We ran r2SCAN+rVV10 on Cu2Sb2Se5 (space group C2/m) and found that its ΔE_hull is 77 meV atom⁻¹, its cohesion energy is 3.21 eV/atom, its electronic density of states at the Fermi level N(E_F) is 0.53 per eV per atom, its unrenormalized Sommerfeld coefficient γ_0 is 11.16 mJ/(mol K²), its density is 5.75 g/cm3 and its formation energy per atom including spin-orbit coupling is -0.164 eV/atom.
When MgTa4Pt5 (space group P4/mmm) is calculated with DFT (r2SCAN), the ΔE_hull is 5 meV atom⁻¹, the cohesion energy is 6.92 eV/atom, the electronic density of states at the Fermi level N(E_F) is 0.39 per eV per atom, the unrenormalized Sommerfeld coefficient γ_0 is 9.1 mJ/(mol K²), the density is 17.89 g/cm3 and the formation energy per atom including spin-orbit coupling is -0.720 eV/atom.
We ran DFT (r2SCAN) on LaMnAgGe2 (space group I-4m2) and found that its ΔE_hull is 26 meV atom⁻¹, its cohesion energy is 4.11 eV/atom, its electronic density of states at the Fermi level N(E_F) is 0.38 per eV per atom, its unrenormalized Sommerfeld coefficient γ_0 is 4.50 mJ/(mol K²) and its density is 7.27 g/cm3.
When LiBa2Ag4Al5 (space group Amm2) is calculated with DFT (r2SCAN), the ΔE_hull is 3 meV atom⁻¹, the cohesion energy is 3.22 eV/atom, the electronic density of states at the Fermi level N(E_F) is 0.39 per eV per atom, the unrenormalized Sommerfeld coefficient γ_0 is 11.0 mJ/(mol K²) and the density is 5.30 g/cm3.
When LiBa3Mo2O9 (space group P-3m1) is calculated with r2SCAN+U, the ΔE_hull is 6 meV atom⁻¹, the electronic density of states at the Fermi level N(E_F) is 0.07 per eV per atom, the unrenormalized Sommerfeld coefficient γ_0 is 2.4 mJ/(mol K²) and the density is 6.18 g/cm3.
When Sc6Pd5Al (space group Cmmm) is calculated with DFT (r2SCAN), the ΔE_hull is 16 meV atom⁻¹, the cohesion energy is 4.85 eV/atom, the electronic density of states at the Fermi level N(E_F) is 0.64 per eV per atom, the unrenormalized Sommerfeld coefficient γ_0 is 18.1 mJ/(mol K²) and the density is 6.30 g/cm3.
When Zr6FeRu5 (space group Immm) is calculated with DFT (r2SCAN), the ΔE_hull is 25 meV atom⁻¹, the cohesion energy is 6.46 eV/atom, the electronic density of states at the Fermi level N(E_F) is 0.31 per eV per atom, the unrenormalized Sommerfeld coefficient γ_0 is 8.8 mJ/(mol K²) and the density is 8.94 g/cm3.
We ran r2SCAN+U on Cu2MnCr3O8 (space group R-3m) and found that its ΔE_hull is 12 meV atom⁻¹, its electronic density of states at the Fermi level N(E_F) is 0.22 per eV per atom, its unrenormalized Sommerfeld coefficient γ_0 is 7.3 mJ/(mol K²) and its density is 5.38 g/cm3.
When Lu-123 (Ba2LuCu3O7) is calculated with DFT (r2SCAN), the ΔE_hull is 21 meV atom⁻¹, the cohesion energy is 5.11 eV/atom, the electronic density of states at the Fermi level N(E_F) is 0.19 per eV per atom, the unrenormalized Sommerfeld coefficient γ_0 is 5.9 mJ/(mol K²) and the density is 7.35 g/cm3.
When Y8Si11 (space group Imm2) is calculated with DFT (r2SCAN), the ΔE_hull is 4 meV atom⁻¹, the cohesion energy is 5.22 eV/atom, the electronic density of states at the Fermi level N(E_F) is 0.38 per eV per atom, the unrenormalized Sommerfeld coefficient γ_0 is 17.1 mJ/(mol K²) and the density is 4.35 g/cm3.
We ran DFT (r2SCAN) on FeAgSn4 (space group I4/mcm) and found that its ΔE_hull is 176 meV atom⁻¹, its cohesion energy is 3.25 eV/atom, its electronic density of states at the Fermi level N(E_F) is 0.30 per eV per atom, its unrenormalized Sommerfeld coefficient γ_0 is 4.20 mJ/(mol K²), its density is 8.15 g/cm3 and its formation energy per atom including spin-orbit coupling is 0.180 eV/atom.
We ran DFT (r2SCAN) on Cu2MnAlSe4 (space group I-4) and found that its ΔE_hull is 8 meV atom⁻¹, its cohesion energy is 3.75 eV/atom, its electronic density of states at the Fermi level N(E_F) is 0.40 per eV per atom, its unrenormalized Sommerfeld coefficient γ_0 is 7.60 mJ/(mol K²) and its density is 4.95 g/cm3.
When Y3Pt4Si4 (space group Immm) is calculated with DFT (r2SCAN), the ΔE_hull is 14 meV atom⁻¹, the cohesion energy is 6.11 eV/atom, the electronic density of states at the Fermi level N(E_F) is 0.57 per eV per atom, the unrenormalized Sommerfeld coefficient γ_0 is 14.9 mJ/(mol K²), the density is 9.43 g/cm3 and the formation energy per atom including spin-orbit coupling is -1.212 eV/atom.
We ran DFT (r2SCAN) on Na3CdIn2O6 (space group C2/m) and found that its ΔE_hull is 42 meV atom⁻¹, its cohesion energy is 3.80 eV/atom, its electronic density of states at the Fermi level N(E_F) is 0.29 per eV per atom, its unrenormalized Sommerfeld coefficient γ_0 is 8.2 mJ/(mol K²) and its density is 5.60 g/cm3.
When Rh3Sn2Sb2 (space group P2_1/c) is calculated with DFT (r2SCAN), the ΔE_hull is 80 meV atom⁻¹, the cohesion energy is 4.42 eV/atom, the electronic density of states at the Fermi level N(E_F) is 0.44 per eV per atom, the unrenormalized Sommerfeld coefficient γ_0 is 7.35 mJ/(mol K²), the density is 8.95 g/cm3 and the formation energy per atom including spin-orbit coupling is -0.429 eV/atom.
When Bi3Se4 (space group Cmmm) is calculated with r2SCAN+rVV10, the ΔE_hull is 89 meV atom⁻¹, the cohesion energy is 2.96 eV/atom, the electronic density of states at the Fermi level N(E_F) is 0.39 per eV per atom, the unrenormalized Sommerfeld coefficient γ_0 is 6.44 mJ/(mol K²), the density is 7.49 g/cm3 and the formation energy per atom including spin-orbit coupling is -0.272 eV/atom. In the lab, Bi3Se4 (R-3m) shows a formation enthalpy of -204.5 kJ/mol (powder, 298 K, EMF of concentration cells).